SrCu2GeS4 (C2) by r2SCAN meta-GGA → E_f -0.91 eV per atom
Cd2GeSiAs4 (I-4), antisite germanium on the cadmium sublattice, site 2a at 0 0 0 by r2SCAN+rVV10 with HSE06 band edges → unpaired-electron count n_unp at a net charge of +2 0.00, unpaired-electron count n_unp at a net charge of +1 1, unpaired-electron count n_unp at a net charge of 0 0.00
Sn3Pt12Hf (P4/mmm) by r2SCAN meta-GGA → volume-normalized absorption cross section of a small nanosphere in water (400–700 nm) 8.9 μm²/μm³, volume-normalized absorption cross section of a small nanosphere in water (700–1350 nm) 2.3 μm²/μm³
Fe2LaGe2 (I4/mmm), +1.6% uniaxial strain along [100] by HSEsol → calculated bandgap 0.00 eV [experiment: unstrained Fe2LaGe2 (I4/mmm): band gap = 0 eV (a metal, no gap)]
NbPd2 (I4/mmm), (110) surface, 11.8 Å film by SCAN+rVV10 → work function 4.84 eV
Cr5TlS8 (C2/m) by r2SCAN shifted to the HSE06 gap → calculated absorption threshold measured from the band-gap energy 0.50 eV, threshold energy for direct absorption of 10 per micrometer 2.58 eV, coefficient of direct absorption for 589 nm light 0.00 per μm, theoretical maximum power conversion efficiency of a 0.5 μm thick solar cell from direct absorption 12.1 %
SrHOCl (P63mc) by r2SCAN meta-GGA → energy relative to the C2/m phase -5.61 meV per atom
Zr15Ag2Hg2Sb (R-3c) by r2SCAN+rVV10 → modulus of rigidity (G) 61 GPa, modulus of elasticity in tension 154 GPa
C19H11NO2 (Pc) by r2SCAN+rVV10 → N 2p orbital occupancy per atom 3.5, occupied N 2p band centre relative to the VBM -3.97 eV
ZnCuCoTi (F-43m) by HSEsol → DOS within ~0.2 eV of E_F 0.258 states/eV per atom, degree of spin polarisation around E_F 39.87 %, Hill shear modulus 80.63 GPa, E_Hill 204.8 GPa, single-crystal elastic constant C11 202.0 GPa, single-crystal elastic constant C12 121.5 GPa
K2ZnSb(SH)S3 (P-1) by r2SCAN meta-GGA → high-frequency relative permittivity 4.14, ionic permittivity 4.04, refractive index 2.03, Δn 0.244, reflectivity below the band gap 0.116, electronic polarizability 27.2 Å³ per formula unit
TaC (100) covered by SrMg (100) by r2SCAN+rVV10 → separation work 1.75 J/m2, minimum interfacial distance 2.12 angstrom, Φ(film) − Φ(substrate) -0.74 eV
Al5PAsSb3 (Imm2) by r2SCAN meta-GGA (remark: without LO-TO splitting) → highest-frequency Γ mode without LO–TO splitting 395 1/cm
CdZn4Te4Se (Imm2) by r2SCAN+rVV10 → stiffness matrix element C11 88.7 GPa, stiffness matrix element C12 25.7 GPa, stiffness matrix element C13 43.0 GPa, stiffness matrix element C22 88.8 GPa, stiffness matrix element C23 43.1 GPa, stiffness matrix element C33 72.2 GPa
Mg3TeS2 (Cmc2_1) by DFT (PBEsol) → E_f -1.21 eV per atom
InNb2Ti3 (P4/mmm) by r2SCAN meta-GGA → N(E_F) 0.71 per eV per atom
Mn2C (Pbcn) by r2SCAN with spin–orbit coupling → magnetocrystalline anisotropy constant 0.29 MJ/m³, E_MCA 0.029 meV per magnetic atom, anisotropy field 0.37 T, κ (magnetic hardness) 0.31, upper limit of the energy product 473 kJ/m³, spin magnetization 1.98 T
Al11O15N (P1), free carriers (electrons) by HSE06 with spin–orbit coupling → thermopower S with 1e+18 carriers/cm³ at 900 K -515 μV/K, thermopower S with 1e+19 carriers/cm³ at 900 K -319 μV/K, thermopower S with 1e+20 carriers/cm³ at 900 K -140 μV/K
VCsPS5 (P-1) by r2SCAN+rVV10 → mean Bader charge on cesium atoms 0.83 e, mean Bader charge on vanadium atoms 1.60 e, mean Bader charge on phosphorus atoms 1.69 e, mean Bader charge on sulfur atoms -0.82 e
IrAl2O6 (P4_2/mnm) by r2SCAN meta-GGA → maximum on-site magnetic moment 0.34 Bohr magnetons, magnetisation μ_0M 0.00 T, magnetic energy difference ΔE = E_other − E_FM (lowest-energy other order) -13 meV per magnetic atom
ordered Sr0.5Ca0.5O2 (C2) by r2SCAN meta-GGA → hole mass 3° off the a-axis 0.97 m₀, hole effective mass at 3° from the c* axis 3.0 m₀, b-axis hole mass m_h,b 4.8 m₀
Zn3Cu2Pd (P4/mmm) by r2SCAN meta-GGA → mean Bader charge on palladium atoms -0.50 e, mean Bader charge on copper atoms -0.16 e, mean Bader charge on zinc atoms 0.28 e
C14H9LaN2O10 (P-1) by r2SCAN+rVV10 → band gap pressure coefficient -89.3 meV/GPa, calculated volume deformation potential of the band gap a_V 1.74 eV, calculated rate of change of the minimum vertical gap with the natural logarithm of volume 1.15 eV, K 19.5 GPa
Tl2Pd2US4 (C2/m) by r2SCAN meta-GGA → plasma frequency 1.08 eV, root-mean-square Fermi velocity 2.24 ×10⁵ m/s, ρ_0 × λ 106 ×10⁻¹⁶ Ω m², lowest plasma frequency ω_p 0.49 eV, maximum plasma frequency 1.67 eV, ρ_0λ along the best axis 50.0 ×10⁻¹⁶ Ω m²